NbFe3 (Pm-3m), on the lattice of VFe3 by PBEsol+DMFT → electronic heat capacity coefficient γ 26.364 mJ/(mol K²)
monoclinic Zr5GaBi (Pm) by PET-OMat, harmonic, at constant volume, on a structure that the potential relaxed and DFT didn't → harmonic heat capacity at 298 K by a learned potential 167.3 J/(mol K)
tetragonal KIn4 (I4/mmm) by DFT (r2SCAN) → energy above hull 0.0 meV/atom, cohesive energy 2.34 eV/atom, states at Fermi level 0.24 per eV per atom, unenhanced Sommerfeld coefficient 2.85 mJ/(mol K²), density 5.53 g/cm³
rhombohedral BaMg12Au6 (R-3m) by DFT (r2SCAN) → energy above hull 33 meV/atom, cohesive energy 2.75 eV/atom, states at Fermi level 0.38 per eV per atom, unenhanced Sommerfeld coefficient 17.1 mJ/(mol K²), density 6.28 g/cm³, formation energy with spin-orbit coupling -0.501 eV/atom
orthorhombic La2Ni2In (Cmmm) by DFT (r2SCAN) → energy above hull 0.0 meV/atom, cohesive energy 4.37 eV/atom, states at Fermi level 0.65 per eV per atom, unenhanced Sommerfeld coefficient 7.65 mJ/(mol K²), density 7.32 g/cm³; vs observed: La2Ni2In (P4/mbm): Sommerfeld coefficient = 13 mJ/(mol K²) (from 1 to 4 K, from the heat capacity, on single crystals)
trigonal Fe2CoIr6 (P-31m) by PBEsol+DMFT → electronic heat capacity coefficient γ 54.117 mJ/(mol K²)
tetragonal YCoSb2 (P4/nmm), (101) facet, thickness t = 7.8 Å by PBEsol+DMFT → electronic heat capacity coefficient γ 14.464 mJ/(mol K²)
cubic MoAl12 (Im-3) by PBEsol+DMFT → electronic heat capacity coefficient γ 8.27 mJ/(mol K²)
rhombohedral VTa2N3 (R32) by PBEsol+DMFT → electronic heat capacity coefficient γ 0.630 mJ/(mol K²)
amorphous Fe77B23 by DFT (r2SCAN) (remark: a learned potential made the glass) → vibrational entropy at 300 K 2.92 k_B per atom, zero-point energy 50.7 meV/atom
triclinic Ba2Cu2AlF12 (P-1) by DFT (r2SCAN) → vibrational entropy (50 K) 36 J/(mol K), vibrational entropy (100 K) 121 J/(mol K), vibrational entropy (200 K) 289 J/(mol K), vibrational entropy (298 K) 422 J/(mol K), vibrational entropy (600 K) 692 J/(mol K), vibrational entropy (1000 K) 903 J/(mol K)
hexagonal YCo3B2 (P6/mmm) by r²SCAN+DMFT at 600 K with a fixed double counting, paramagnetic → paramagnet's gap by DMFT 0.0 eV, mass enhancement by DMFT 1.31, electronic heat capacity coefficient γ by DMFT, per formula unit 8.9 mJ/(mol K²), largest instantaneous local moment along one axis by DMFT 1.39 μB, paramagnet's largest lasting local moment along one axis by DMFT 0.14 μB; vs observed: band gap = 0 eV (a metal, no gap), Sommerfeld coefficient = 13.92 mJ/(mol K²) (specific heat)